rock-salt NaBr (+1% biaxial strain in the (111) plane) was studied in r2SCAN, where its volume per atom equals 26.4 Å³/atom. Measurements on unstrained NaBr (Fm-3m) find a volume of 26.64 Å³/atom (diffraction).
Within SevenNet-l3i5 (machine-learned potential), rutile-type RuO2 is found to have a volume per atom of 10.8 Å³/atom. Experimentally, it has a volume of 10.45 Å³/atom (diffraction).
SnO2 in Cc, #9 was studied in PBEsol, where its volume per atom equals 22.1 Å³/atom. In the lab, SnO2 (P42/mnm) shows a volume of 11.92 Å³/atom (diffraction).
rock-salt HfC in Fm-3m was studied in PET-MAD-S 1.6 (machine-learned potential), where its volume per atom equals 12.5 Å³/atom.
Within r2SCAN+rVV10, rock-salt RbBr is found to have a volume per atom of 40.1 Å³/atom. In experiments on RbBr (Fm-3m), the volume is 40.65 Å³/atom (diffraction).
Within r2SCAN, BeMoN2 in Pnnm is found to have a volume per atom of 8.8 Å³/atom.
Within PW91, NaTl-type LiCd is found to have a volume per atom of 19.0 Å³/atom.
zinc-blende GaP in F-43m was studied in LDA+SOC, where its volume per atom equals 19.6 Å³/atom. Experiment gives GaP (F-43m) a volume of 20.24 Å³/atom (diffraction).
defect chalcopyrite ZnAl2Te4 was studied in PBEsol, where its volume per atom equals 30.0 Å³/atom.
Within CHGNet 0.3.0 (machine-learned potential), ordered Mg0.25Cd0.25Zn0.5S in P3m1, #156 (+1.5% biaxial strain in the (0001) plane) is found to have a volume per atom of 22.7 Å³/atom.
rock-salt KBr in Fm-3m (at 1.5 GPa) was studied in PET-OMAD-S (machine-learned potential), where its volume per atom equals 32.4 Å³/atom. In the lab, KBr (Fm-3m) at ambient pressure shows a volume of 35.69 Å³/atom (diffraction).
Within vdW-DF2, TiMoCu2 in Pmmm is found to have a volume per atom of 15.0 Å³/atom.